C10H16Li4N2O10 [P-1] by r2SCAN+rVV10 → atomic volume 8 Å^3/atom [measured: volume = 9.04 Å³/atom (295 K, diffraction)]
LaY3Sb2Se2 [Pm] by DFT (PBEsol) → lowest zone-center optical phonon frequency (negative if imaginary) 64.36 cm⁻¹
Pd$_{5}$Ni$_{3}$Te [No. 12], double counting: fixed, bands: pbesol, kelvin: 600 by PBEsol+DMFT at 600 K with a fixed double counting, paramagnetic → E$_{g}$ (DMFT, paramagnetic) 0.0 eV, DMFT mass enhancement 2.46, electronic specific heat coefficient γ per formula unit from dynamical mean-field theory 93.4 mJ/(mol K²), maximum persistent local moment μ$_{loc}$ (one Cartesian component, paramagnetic DMFT) 0.59 Bohr magnetons, largest unscreened (instantaneous) local moment along one axis within DMFT 1.06 Bohr magnetons
HoCr6Ge6 [Amm2] by r2SCAN meta-GGA → K$_{0}$ 86 GPa
TmFe4Si2 [Pnnm] by r2SCAN meta-GGA → single-crystal elastic constant C11 188 GPa, single-crystal elastic constant C12 100 GPa, single-crystal elastic constant C13 125 GPa, single-crystal elastic constant C22 246 GPa, single-crystal elastic constant C23 70.8 GPa, single-crystal elastic constant C33 280 GPa
Sn$_{3}$CoMg [No. 12] by r2SCAN meta-GGA → absorptive part ε$_{2}$ of the interband dielectric function averaged from 800 to 2500 nm 42
Ga$_{12}$SrO$_{19}$ [No. 194] by r2SCAN meta-GGA → EFG tensor eigenvalue V$_{zz}$ for Sr -2.88 ×10²¹ V/m², quadrupole asymmetry parameter for strontium 0.00, abs(C$_{Q}$) for Sr 21.2 MHz, highest nuclear quadrupole resonance frequency of strontium 3.54 MHz
α-MoO$_{3}$ [No. 62], (100) slab by r2SCAN+rVV10 → γ$_{surf}$ 0.2 J/m^2
MgAuSb [I-4m2], neutral Au vacancy, under -2% of biaxial strain in the (001) plane, 24-atom cell, from the pure elements by HSE06 hybrid DFT (remark: doubtful: it includes the strain energy of another functional's geometry) → defect formation energy 0.6 eV
CoSF [No. 10] by r2SCAN meta-GGA → energy above the convex hull 137 meV/atom, E$_{coh}$ 4.07 eV/atom, calculated density 4.54 g/cm3
P$_{4}$ON$_{6}$ [No. 7] by r2SCAN meta-GGA → formation energy per atom -0.7 eV/atom
C$_{6}$H$_{4}$CsNO$_{3}$ [No. 14] by r2SCAN+rVV10 → single-crystal elastic constant C44 2.6 GPa, single-crystal elastic constant C55 5.9 GPa, single-crystal elastic constant C66 10.0 GPa, single-crystal elastic constant C15 -3.2 GPa, single-crystal elastic constant C25 -1.3 GPa, single-crystal elastic constant C35 -0.5 GPa